First-principles data

According to DFT-r2SCAN, GaCo₃ (Pm3̄m) has an average volume per atom of 11.6 A^3/atom.
At the mBJ level, ceria (CeO2) (Fm-3m) (+1.5% biaxial strain in the (001) plane) (remark: doubtful) shows an electron effective mass of 4.41 mₑ.
According to HSE06@PBE, Lu₂YNa₃S₆ (C2/m) has a theoretical bandgap of 3.30 eV.
According to PBE+U, HgVCl4 (Imma) has a formation energy of -1.20 eV/atom.
At the DFT-r2SCAN level, TiMgHo₂O₆ (P2₁) shows a formation energy of -3.59 eV/atom.
At the DFT-PBEsol level, In substituting for Pb in PbSiC2 (P-4m2) (1 in 8) shows an a-axis length of 3.342 Å, a c-axis length of 4.881 Å, a ⟨d⟩ from the doped site to its 4 NNs of 2.201 Å and a relative change in volume per atom of -0.636 %.
At the PBE+D3(BJ) level, a nanosheet of SnZrSe₂S₂ (P2/m) (2 layers) shows a cleavage energy of 0.38 J m⁻².
According to optB86b-vdW, TaTeSe₄ (Cmc2₁) has a D_calc of 6.87 g/cm3 and a density of states at the Fermi energy of 0.40 per eV per atom.
At the DFT-r2SCAN level, TaAg₃S₄ (P4̄3n) shows a formation energy of -0.49 eV/atom.
According to HSE06+D3, AgNbO(SeO3)2 (Cmcm) has a theoretical minimum direct energy gap of 3.11 eV, a D_calc of 5.18 g/cm3 and a formation energy with respect to competing phases of -12 meV/atom. In experiments on it, the band gap is 3.12 eV (powder, 295 K, diffuse reflectance).
According to r²SCAN with independent particles and HSE06's gap, at 589 nm, GaBr2O4(ClO2) (P1) (gap: HSE06, wavelength: 589, thickness: 500) has a refractive index at 589 nm (for photon energies below the direct gap) of 1.79 and a birefringence Δn at 589 nm for a photon energy below the direct gap of 0.433.
According to r²SCAN+rVV10, CuBa₂O₂Cl (R3m) has a lowest Γ-point optical vibrational wavenumber of 37 cm^-1 and a maximum phonon frequency ω_max at Γ (with NAC) of 696 cm^-1.
At the DFT-r2SCAN level, LaBaF₄ (P4/mmm) shows an average volume per atom of 18.6 A^3/atom.
According to DFT-r2SCAN, InGaAl2N4 (P-6m2) (at 4 GPa) has a directionally averaged hole effective mass (harmonic mean) of 0.599 mₑ.
At the DFT-r2SCAN level, Fe3PtPdNi (Pm) shows a net spin moment of 1.73 Bohr magnetons per atom.
According to r²SCAN, averaged at 300 K, ZrNI (R-3m) has an average effective mass of holes of 0.82 mₑ.
According to DFT-r2SCAN, La₂SeS₂ (Pnma) has an average volume per atom of 26.2 A^3/atom.
According to PET-OMAD-S (machine-learned potential), BaCu2Se2 (I4/mmm) has an elastic stiffness coefficient c44 of 20.57 GPa, a Poisson's ratio (Voigt–Reuss–Hill average) of 0.324, a polycrystalline longitudinal sound velocity of 3.668 km/s, a transverse elastic wave velocity in the polycrystal of 1.870 km/s and a θ_D from elastic constants of 227.3 K.
According to DFT-r2SCAN, Ag₂CsTeCl (I4mm) has a formation energy of -0.83 eV/atom.
According to DFT-PBE, GaLi₃ (Pm3̄m) has a formation energy of -0.17 eV/atom.
At the DFT-r2SCAN level, Nb₃TaNd₄O₁₆ (P2) shows a formation energy of -3.42 eV/atom.
According to DFT-r2SCAN, Mo₂NbTa (Cmm2) (remark: without LO-TO splitting) has an ω_max(Γ) of 240 cm^-1.
According to an independent-particle absorption spectrum (r²SCAN, shifted to G0W0's gap), LiSrP (P63/mmc) (gap: G0W0, wavelength: 589, thickness: 500) has a theoretical offset of the absorption edge above E_g of 0.10 eV, a n at 589 nm of 2.79 and a birefringence Δn at 589 nm of 0.314.
According to DFT-PBEsol, LiB (P63/mmc) has an electrical resistivity due to phonon scattering at 300 K along the least resistive direction of 5.23 μΩ·cm, a ratio of the resistivity along the least conductive direction to that along the most conductive of 8.67, a phonon-limited electrical resistivity at 77 K from the Ziman formula of 1.28 μΩ·cm, a temperature coefficient of the phonon-limited resistivity at 300 K of 0.418 % per K, an electron mean free time in the Drude model at 300 K of 16.7 fs and a PBEsol plasma energy of 4.79 eV.
At the DFT-PBEsol level, AlMgSiN₃ (P2₁) shows a minimum principal strain per unit electric field along the polar axis of -3.7 pC/N, a k²_max (thickness-shear mode) of 11.0 %, a largest transverse piezoelectric stress coefficient e31,f of a film clamped in plane of 1.43 C/m2 and a largest ratio of the squared effective piezoelectric coefficient e31,f to the absolute permittivity of 19.3 GPa.
At the DFT-PBEsol level, SnZrBa₂O₆ (P4/mmm) shows a theoretical largest eigenvalue gap in the neighborhood of the Fermi level of 3.364 eV and a theoretical electronic gap between occupied and empty levels of 3.364 eV. When BaZr0.5Sn0.5O3 (alloy, Pm-3m) is measured, the band gap is 4.2 eV (UV-vis diffuse reflectance at room temperature).
According to DFT-PBE, Pb2ZrHfO6 (Amm2) has a theoretical smallest direct gap of 2.259 eV.
At the DFT-r2SCAN level, Al₂Au₂Dy (P4/nmm) (remark: 4f moments left out) shows a net spin moment of 0.00 Bohr magnetons per atom.
According to HSE (33% exact exchange) defect energies in mass action, GaSb doped to 10^19.51 cm⁻³ with zinc, grown at 400 °C in 10^−1 bar of hydrogen with the anion chemical potential a fraction 0.65 of the way from the anion-poor to the anion-rich limit, and subsequently annealed at 400 °C has a log10 of the hole concentration in cm⁻³ of 19.51, a log10 of the compensating charge concentration in cm⁻³ of 12.89, a log10 of the solubility limit in cm⁻³ of 20.28 and a thermodynamic supersaturation of -0.320 eV.
At the DFT-r2SCAN level, TaLa₂LiO₆ (C2/m) shows an average volume per atom of 12.8 A^3/atom.
At the DFT-r2SCAN level, InPt₂Lu (C2/m) shows a D_calc of 15.19 g/cm3, a formation energy with respect to competing phases of 43 meV/atom, a cohesive energy of 5.54 eV/atom and a density of states at the Fermi energy of 0.42 per eV per atom.
According to DFT-HSE06, SrLi₄N₂ (R3̄m) has a theoretical minimum direct energy gap of 2.81 eV.